Simulation summary

Ga$_4$InPAs$_4$ in R3m
functional: PBEsol
lowest optical phonon frequency at Γ (imaginary shown as negative): 37.58 1/cm

Pt$_4$La$_2$SbAs$_3$ in P-4m2
functional: r2SCAN
number of 4p electrons per arsenic atom in filled states: 3.5
normalized first moment of the occupied As 4p projected density of states about E$_F$: -4.48 eV

orthorhombic perovskite ZrCaS$_3$, $\mathrm{Vac_{S}}$, crystallographic site 4c, frac. coords. [0.46, 0.25, 0.63]
functional: DD-RSH-CAM
remark: further charges may be stable
(+2/+1) double donor level above the valence band: 2.21 eV
(+2/+1) double donor level below the conduction band: 0.01 eV
(+1/0) donor level above the valence band: 2.22 eV
(+1/0) donor level below the conduction band: 0.00 eV

ScCuRb2Br6 in #225
functional: r²SCAN+rVV10
effective mass of electrons: 4.90 m_0

CdSiAsP in I2$_1$2$_1$2$_1$
functional: r2SCAN
magnetization M: 0.00 μB/atom

SnCuP in P-6m2
functional: r2SCAN
wavelength of the reflectance dip: 480 nm
reflectance at the dip: 62 %

cubic CdCsCl$_3$, ε$_{biax}$ = +1.5% in the (001) plane
functional: r2SCAN
average volume per atom: 29.7 Å3/atom
measured: unstrained CdCsCl3 (Pm-3m): volume 28.12 Å³/atom (diffraction)

(110) Gd$_2$Ge$_2$O$_7$ surface in C2/m, terminated by 2 O over Gd, from the bulk band edges
functional: HSE06
surface ionization potential: 7.81 eV